Calculations on Sr2MgAg3Sn4 [P-4m2] with r2SCAN yield a shear modulus of 19.5 GPa, a modulus of elasticity of 52.2 GPa, a ν of 0.34, a density of 6.40 g/cc, a bulk modulus −V(∂P/∂V) of 52.3 GPa and a universal anisotropy factor A_U of 0.42.
With r2SCAN, we obtain for Ba2Ca3Au2 [C2/m] a shear modulus of 9.3 GPa, a modulus of elasticity of 24.2 GPa, a ν of 0.30, a density of 5.06 g/cc, a bulk modulus −V(∂P/∂V) of 19.9 GPa and a universal anisotropy factor A_U of 1.0.
With r2SCAN, we obtain for MnPt2Zn [I4/mmm] a shear modulus of 73.5 GPa, a modulus of elasticity of 195 GPa, a ν of 0.33, a density of 14.7 g/cc, a bulk modulus −V(∂P/∂V) of 187 GPa and a universal anisotropy factor A_U of 0.69.
Calculations on Ba8AuN2 [C2/m] with r2SCAN+rVV10 yield a shear modulus of 3.5 GPa, a modulus of elasticity of 9.2 GPa, a ν of 0.31, a density of 3.89 g/cc, a bulk modulus −V(∂P/∂V) of 7.8 GPa and a universal anisotropy factor A_U of 1.7.
Calculations on Tb10B2Br15 [P-1] with r2SCAN+rVV10 yield a shear modulus of 20.8 GPa, a modulus of elasticity of 51.5 GPa, a ν of 0.24, a density of 6.18 g/cc, a bulk modulus −V(∂P/∂V) of 32.7 GPa and a universal anisotropy factor A_U of 0.62.
Calculations on Co2TiSi [Fm-3m] with r2SCAN yield a shear modulus of 117 GPa and a modulus of elasticity of 299 GPa.
Calculations on SrCaAu4Sn2 [R-3m] with r2SCAN yield a shear modulus of 13.0 GPa, a modulus of elasticity of 35.9 GPa, a ν of 0.38, a density of 10.4 g/cc, a bulk modulus −V(∂P/∂V) of 36.8 GPa and a universal anisotropy factor A_U of 6.4.
With r2SCAN+rVV10, we obtain for NaLi2Ba3Ag2Po2Te6 [Cmm2] a shear modulus of 17 GPa and a modulus of elasticity of 45 GPa.
Calculations on Eu4B4O11F2 [C2/c] with r2SCAN yield a shear modulus of 67.9 GPa, a modulus of elasticity of 175 GPa, a ν of 0.29, a density of 6.52 g/cc, a bulk modulus −V(∂P/∂V) of 139 GPa and a universal anisotropy factor A_U of 0.15.
Calculations on Ca3Re4Ge4 [I-43m] with PBEsol yield a shear modulus of 46 GPa and a modulus of elasticity of 121 GPa.
With r2SCAN+rVV10, we obtain for CsHfReN4 [P-3] a shear modulus of 19 GPa and a modulus of elasticity of 50 GPa.
With r2SCAN, we obtain for K2GdF5 [Pnma] a shear modulus of 21.6 GPa, a modulus of elasticity of 54.8 GPa, a ν of 0.27, a density of 4.21 g/cc, a bulk modulus −V(∂P/∂V) of 38.0 GPa and a universal anisotropy factor A_U of 0.29.
With r2SCAN, we obtain for HfMnSi [P-62m] a shear modulus of 96.2 GPa, a modulus of elasticity of 235 GPa, a ν of 0.22, a density of 9.21 g/cc, a bulk modulus −V(∂P/∂V) of 141 GPa and a universal anisotropy factor A_U of 0.38.
With r2SCAN, we obtain for Ni15O16 [P-1] a shear modulus of 92 GPa and a modulus of elasticity of 240 GPa.
Calculations on Sc4InSnN [Cmcm] with r2SCAN yield a shear modulus of 48.6 GPa, a modulus of elasticity of 123 GPa, a ν of 0.26, a density of 4.94 g/cc, a bulk modulus −V(∂P/∂V) of 86.4 GPa and a universal anisotropy factor A_U of 1.3.
Measurements on Sb2Se3 (Pnma) find a bulk modulus of 30 GPa (powder, pressure-volume equation of state). Measurements on Sb2Se3 (orthorhombic, Pnma) find a density of 5.81 g/cm³ (298 K). With r2SCAN+rVV10, we obtain for Sb2Se3 [P2_1/c] a shear modulus of 14.0 GPa, a modulus of elasticity of 33.9 GPa, a ν of 0.21, a density of 5.57 g/cc, a bulk modulus −V(∂P/∂V) of 16.7 GPa and a universal anisotropy factor A_U of 1.7.